Calculated properties

r²SCAN+rVV10 gives Cs2KTlAs2 in Ibam an E_above_hull of 0.0 meV/atom, an atomisation energy per atom of 2.35 eV atom⁻¹, a ρ of 4.98 g cm⁻³ and a formation energy E_f calculated with spin–orbit coupling (SOC) of -0.525 eV atom⁻¹.
optPBE-vdW gives Cd_{Zn} (site 4 of 4) in Zn6SSe5 in R3 (site fraction 1/24) a computed maximum bandgap in the neighbourhood of the Fermi energy of 1.362 eV and a computed E_LUMO − E_HOMO of 1.362 eV.
r²SCANh gives AgVO2(IO3)2 in Pccn a computed band-gap energy of 2.46 eV.
PET-OMat-S+D3(BJ) (machine-learned potential) gives 2H-WSe2 in P63/mmc (+2.25% biaxial strain in the (0001) plane) a cell volume per atom of 20.7 Å³/atom. Experiment gives unstrained WSe2 (P63/mmc) a volume of 20.15 Å³/atom (diffraction).
r²SCAN+rVV10 with HSE06 band edges gives Si on V's site in AgVO3·H2O in Pnma (remark: further charges may be stable) a number of unpaired electrons (q = 0) of 1 and a number of unpaired electrons (q = -1) of 0.00.
r²SCAN+rVV10 gives C2/m TaAs2(20-1) on P63mc BeO(10-10) a d_min (film–substrate) of 2.47 Å and an interface dipole of 0.30 eV.
G0W0@r²SCAN gives TiV2O4 in Fd-3m (start: r²SCAN) an Eg (G0W0/r2SCAN) of 1.38 eV, a smallest same-spin direct gap from G0W0 on top of r²SCAN of 1.44 eV, a CBM exchange splitting ΔEex (G₀W₀/r²SCAN) of 0.00 eV and a VBM spin splitting from G0W0 with an r2SCAN starting point of 0.00 eV.
DFT-PBEsol gives PdCo3SiGe3 in Cm (-1.6% (100) biaxial strain) a cell volume per atom of 13.1 Å³/atom.